Tl2SnS3 (space group C2/m)
functional: r2SCAN+rVV10 and r2SCAN
wavenumber ν̃ of the most intense IR line: 348 1/cm
intensity of the strongest IR band: 390 km/mol
total integrated IR intensity: 2130 km/mol
highest infrared-active longitudinal optical mode frequency: 380 1/cm

Y3Mg3PtCuZn (space group P-6)
functional: r²SCAN
bulk resistivity times mean free path along the axis where the product is largest: 22.4 ×10⁻¹⁶ Ω m²

MgNiO3 (space group R-3)
functional: r2SCAN+U and r2SCAN
Raman shift Δν̃ of the most intense peak: 692 1/cm
integrated intensity of the strongest Raman line as a percentage of the total: 35
scattering efficiency of the most intense Raman band: 2700 ×10⁻⁹ per cm per sr
Raman scattering efficiency integrated over the whole spectrum: 7700 ×10⁻⁹ per cm per sr
average electronic dielectric constant: 6.97

Ga2Te3 (space group I-42d)
functional: r2SCAN+rVV10
net spin moment: 0.00 μ_B/atom

FePt (space group Pm-3m)
functional: WC
remark: not the ground state
net spin moment: 1.70 μ_B/atom
expt.: FePt (P4/mmm): net moment 1.7 μB/atom

Sr3Pt2Sn4 (space group C2/m)
functional: r²SCAN
unscreened Drude ħω_p: 2.40 eV
lowest of the three principal unscreened plasma energies: 2.01 eV
lowest plasmon frequency: 12.31 eV
solar-weighted absorptance of an optically thick sample: 48 %
visible transmittance T_vis at a film thickness of 10 nm: 22 %
bandwidth of hyperbolic dispersion: 0.00 eV

TaNbMoRh (space group P4mm)
functional: r²SCAN
bulk resistivity times mean free path along the axis where the product is largest: 10.6 ×10⁻¹⁶ Ω m²

NiMnSe2 (space group P4/mmm)
functional: r2SCAN+rVV10
average volume of nickel atoms by Bader partitioning: 12.1 Å³
average volume of manganese atoms by Bader partitioning: 11.3 Å³
average volume of selenium atoms by Bader partitioning: 24.0 Å³